crystal; space group; case; method; remark; calculated band-gap energy [eV]; observed
Co2Sc2Si; Immm; -; HSE; -; 0.00; -
CrMn2Na2O6; C2; -; r²SCAN+U; -; 1.31; -
GeSe; P213; -; HSE; -; 1.62; GeSe (Pnma): band gap = 1.08 eV (indirect)
FeO6Rb2Ru; R3m; -; HSE; doubtful; 1.43; -
C16H20CaO12P2; P-1; -; HSE; -; 4.25; -
CsCuS3Te; P213; -; an optimally tuned hybrid with spin-orbit coupling; -; 3.21; CsCuS3Te (cubic): band gap = 2.15 eV
AlB2; P6/mmm; uniaxial [0001] strain of -1%; HSE; -; 0.00; -
CaUBr6; C2/c; -; r²SCAN+rVV10; -; 1.03; -
I3La; P63/m; -; HISS; -; 3.56; I3La (Cmcm): band gap = 3.3 eV
Mg4O5Zn; I4/mmm; 6 GPa; GGA-PBEsol; -; 2.86; -
VMoC; P3m1; (11-20) surface, 5.9 Å film; HSEsol; -; 0.00; bulk VMoC (hexagonal): band gap = 0 eV (a metal, no gap)
C16H22Br2N2; P-1; -; HSE; -; 3.44; -
B4BaF2O6; P21/c; -; HSE; -; 8.52; -
CdPb2SSnTe3; Pm; -; HSE; -; 0.18; -
Fe2O9RuSr3; P4/mmm; -; HSE; -; 0.00; -
F4Ni; C2/m; -; HSE; -; 5.29; -
MgRuSn; Pmmm; -; HISS; -; 0.00; -
GeMgO3; Pmma; -; HLE16; -; 2.72; GeMgO3 (Pbca): optical gap = 5.68 eV (polycrystal, 295 K, diffuse reflectance)
Rh2AgZn3; P4/mmm; -; GGA-PBEsol; -; 0.00; -
PbHCl3; P-1; -; HSE; -; 4.71; -
NaSScSe; R3m; -; HSE; -; 2.34; -
BaCuS3Y; Cmcm; +2.25% [001]/[010] shear strain; HSE; -; 2.15; -
Br7Ga3Hf; Cm; -; r²SCAN+rVV10; -; 2.53; -
Ag2K2Se4Ti; C222; -; r²SCAN; -; 1.57; -